With HSE06 hybrid DFT, we obtain for BaZn2P2 [P-3m1] a theoretical band gap E_g of 1.17 eV.
With optB86b-vdW, we obtain for boron nitride [#187] a theoretical band gap E_g of 4.32 eV. Experimentally, BN (P-6m2) has an optical gap of 6.04 eV (deep-UV cryogenic micro-photoluminescence of the exciton).